First-principles data

PBE+D3 run on cuprite (copper(I) oxide), +0.5% biaxial strain in the (001) plane finished: hole mass (harmonic mean over directions) = 0.331 m_e; vs measured: unstrained Cu2O (Pn-3m): hole mass 0.56 m_e
vdW-DF-cx run on InSbBr6 [No. 5] finished: density = 4.53 g/cm³, energy above competing phases = 4 meV/atom
r2SCAN+rVV10 run on Zn2PoO3F2 [No. 2] finished: volume = 13.3 Å³ per atom
r²SCAN run on LiLuSn [F-43m], no spin finished: density = 7.44 g/cm³, cohesive energy = 3.49 eV/atom, states at Fermi level = 0.12 per eV per atom
PBE+D3(BJ) run on CuAu-ordered Ga0.5In0.5P [No. 115] finished: volume = 22.9 Å³ per atom
PBE run on NiRh [No. 141] finished: volume = 12.5 Å³ per atom
r²SCAN run on MgCN2 [R-3m], +2.4% biaxial strain in the (0001) plane finished: lattice constant a = 3.334 Å, lattice constant c = 14.03 Å, density = 2.374 g/cm³, mean distance to the nearest neighbour = 1.476 Å, shortest distance from N to its first shell of neighbours = 1.228 Å, longest distance from N to its first shell of neighbours = 1.228 Å; vs measured: unstrained MgCN2 (R-3m): a = 3.273, c = 14.128 Å (powder X-ray diffraction)
r2SCAN+U run on Sr2MnCrO6 [Cmc21] finished: volume = 11.8 Å³ per atom
r2SCAN+rVV10 run on SrAl2Cl8 [C2/c] finished: magnetic moment = 0.00 μB per atom
r²SCAN run on InSb [Cmcm] finished: density = 6.76 g/cm³, energy above competing phases = 183 meV/atom, cohesive energy = 2.54 eV/atom, states at Fermi level = 0.38 per eV per atom; vs measured: InSb (cubic, F-43m): density 5.78 g/cm³; InSb (zincblende, F-43m): cohesive energy 538 kJ/mol (298 K, atomization enthalpy from thermochemical data)
phonons alone in PBEsol, at 300 K run on TaPt2 [No. 71] finished: mean free path of electrons at 300 K = 9.1 nm
r²SCAN run on B6Bi [No. 221] finished: highest vibration at Γ, without the longitudinal shift = 1218 cm⁻¹, lowest optical vibration = 66 cm⁻¹, root-mean-square frequency of the vibrations = 636 cm⁻¹
HSEsol run on AcAs [Fm-3m] finished: formation energy = -1.71 eV per atom
PBE+D3(BJ) run on 4H-cadmium iodide, freestanding sheet, 3 layers finished: cleavage energy = 0.23 J/m²
VASP (PBEsol with hybrid band edges) run on arsenic-doped WSe2 with a dopant concentration of 10^18 cm⁻³, grown at 1000 °C and anion share 0.1 finished: log10 of the holes per cm³ = 17.02, acceptor level = 0.189 eV, supersaturation = -0.611 eV
r²SCAN run on LiAlTiO4 [No. 91] finished: magnetic moment = 0.00 μB per atom
G₀W₀@r2SCAN run on indium(III) selenide (In2Se3) [No. 12], start: r²SCAN finished: least direct gap by G0W0 from r2SCAN = 1.64 eV, excess of the least direct gap over the band gap by G0W0 from r2SCAN = 0.12 eV; vs measured: In2Se3 (phase not stated): smallest direct gap 1.42 eV (direct)
PBE0 run on hydrogen fluoride (HF) [No. 36] finished: magnetic moment = 0.00 μB per atom
r2SCAN+rVV10 run on SrMn2P2 [P-3m1] finished: density = 4.13 g/cm³, energy above competing phases = -120 meV/atom, cohesive energy = 4.17 eV/atom
HSE06 run on distrontium silicide (Sr2Si) [No. 225], on the lattice of Ca2Si finished: calculated band gap = 0.47 eV
PBE run on Ag3Ga [P-3m1] finished: calculated band gap = 0.00 eV
LAK run on antiperovskite Ca3NBi [No. 221] finished: calculated band gap = 0.52 eV
r²SCAN run on Hf2CH [No. 156] finished: density = 12.23 g/cm³, cohesive energy = 6.50 eV/atom, states at Fermi level = 0.41 per eV per atom
PBE0 run on hexagonal zinc metatitanate finished: calculated smallest direct gap = 5.487 eV; vs measured: band gap 3.06 eV
Our DFT code (LDA) run on iridium overlayer separated from the (110) surface of GaP by 3 planes of AlP finished: electron barrier = 1.69 eV, log10 of the density of mid-gap states = 12.96 per eV and cm², work of separation = 2.42 J/m²
r²SCAN run on CsLiH2 [Fd-3m] finished: magnetic moment = 0.00 μB per atom
r²SCAN run on Y2FeSi2 [C2/m] finished: magnetic moment = 0.00 μB per atom
LDA run on ordered Sc0.5In0.5N [No. 115] finished: lowest optical phonon at the zone centre (negative if imaginary) = 160.7 cm⁻¹
MACE-MPA-0 (machine-learned potential) run on Li2PdIn [F-43m], on the lattice of Li2PdAl finished: lowest optical phonon at the zone centre (negative if imaginary) = 187.2 cm⁻¹
r²SCAN run on ordered Si0.5Ge0.5 [No. 187] finished: hole mass (harmonic mean over directions) = 0.181 m_e
RPBE run on AlCu [No. 187] finished: volume = 14.0 Å³ per atom; vs measured: AlCu (C2/m): volume 14.03 Å³/atom (diffraction)
PBE run on D022 tantalum trialuminide finished: density of states within about 0.2 eV of the Fermi level = 0.163 states/eV per atom, mean Fermi velocity = 3.406 10⁵ m/s, Drude plasma energy (mean over directions) = 1.921 eV, Drude plasma energy (in the basal plane) = 1.877 eV, Drude plasma energy (along c) = 2.007 eV, resistivity times mean free path, ρλ (mean over directions) = 51.69 10⁻¹⁶ Ω m²